Calculated properties

Crystal & Symmetry & System & Theory & Remark & Highest phonon wavenumber at q = 0 (without LO–TO splitting) [1/cm] & lab value \\
\hline
Ru2ZnAl3 & Cmmm & - & DFT-HSE06 & without LO-TO splitting & 367 & - \\
LiNbO3-type PbZnO$_3$ & - & - & DFT-r2SCAN & without LO-TO splitting & 582 & - \\
monoclinic Mg$_2$Hf$_2$AsP$_3$ & Pm & - & DFT-PBEsol & without LO-TO splitting & 327 & - \\
monoclinic scandium indium aluminum nitride Sc$_2$InAlN$_4$ & Pm & - & DFT-PBEsol & without LO-TO splitting & 666 & - \\
rhombohedral GaSbO$_3$ & R-3 & - & r²SCAN+rVV10 & without LO-TO splitting & 757 & - \\
monoclinic K$_2$H$_2$Se & C2/c & on the lattice of K2H2Te & DFT-PBEsol & without LO-TO splitting & 4025 & - \\
Eu2SiO3Cl2 & I4/m & - & DFT-r2SCAN & without LO-TO splitting & 1052 & - \\
Hf2TaSe6 & R-3 & - & rVV10 & without LO-TO splitting & 221 & - \\
monoclinic strontium lanthanum rhodium oxide Sr$_2$LaRhO$_6$ & P2$_1$/c & - & DFT-r2SCAN & has imaginary modes; without LO-TO splitting & 689 & - \\
orthorhombic titanium zinc cobalt nitride Ti$_4$ZnCoN$_2$ & Amm2 & +2.4% biaxial strain in the (010) plane & DFT-PBEsol & without LO-TO splitting & 632 & - \\
triclinic zirconium gold chloride ZrAuCl$_6$ & P-1 & -3% biaxial strain in the (010) plane, other dimensions held & r²SCAN+D3(BJ) & without LO-TO splitting & 355 & - \\
orthorhombic Hg$_3$Se$_2$S & Cmc2$_1$ & - & r²SCAN+rVV10 & without LO-TO splitting & 265 & - \\
cubic intermetallic Zr$_2$RuPd & Fm-3m & - & DFT-HSE06 & without LO-TO splitting & 195 & - \\
ZrPdIn2 & P4/mmm & - & DFT-PBEsol & without LO-TO splitting & 182 & - \\
MnGa2Se4 & I-4 & - & DFT-HSE06 & without LO-TO splitting & 249 & highest zone-centre phonon = 255.3 cm⁻¹ (single crystal, 295 K, polarised Raman) \\
NaNCO & R3m & at 4 GPa & DFT (LDA) & without LO-TO splitting & 2327 & - \\